formula & symmetry & functional & remark & result & measured \\
\hline
GaAl3 & C2/m & PBEsol & - & electron-phonon mass enhancement parameter λ 0.576; electronic mean free path ℓ at 300 K 13.79 nm & - \\
ZrS2(0001)/SnSe2(0001) interface & - & r2SCAN+rVV10 with HSE06 band edges & - & hole barrier from ZrS2 into SnSe2 -0.570 eV; electron barrier from SnSe2 into ZrS2 -0.168 eV & - \\
SiGe & Iba2 & r2SCAN & without LO-TO splitting & top zone-centre optical mode 423 cm-1 & Si0.5Ge0.5 (diamond-type random alloy, Fd-3m): highest zone-centre phonon = 490 cm⁻¹ (film, 300 K, Raman scattering) \\
wurtz-stannite Ag2CdSnS4 & - & r2SCAN+rVV10 & - & band gap pressure coefficient 21.4 meV/GPa; computed V(dE_g/dV) -1.25 eV; computed aV (lowest direct gap) -1.25 eV; bulk modulus (K) 58.3 GPa & - \\
MgMnSi & P4/nmm & LDA & doubtful: it includes the strain energy of another functional's geometry & E_form -0.16 eV atom⁻¹ & - \\
Ba2Ir3CuSb4 & P-4m2 & r2SCAN & - & plasma energy ħω_p 3.94 eV; rms electron group velocity at EF 5.29 ×10⁵ m/s; ρ0 × λ 17.3 ×10⁻¹⁶ Ω m²; smallest intraband plasma frequency 2.78 eV; maximum Drude plasma frequency 4.40 eV; resistivity scaling figure of merit ρλ for the best axis 13.7 ×10⁻¹⁶ Ω m² & - \\
NaF(110)–Sb(0001) interface & - & r2SCAN+rVV10 & this method failed a lab check: a work of adhesion's change between two substrates & work of separation (WoS) 0.230 J/m²; work of adhesion (capped at twice the metal surface energy) 0.230 J/m²; contact angle (CA) 104 degrees & - \\
La2SbP & R-3m & r2SCAN+rVV10 & - & lightness (L*) 63; a* 1; b* (CIELAB color) -7; chroma C* 7 & - \\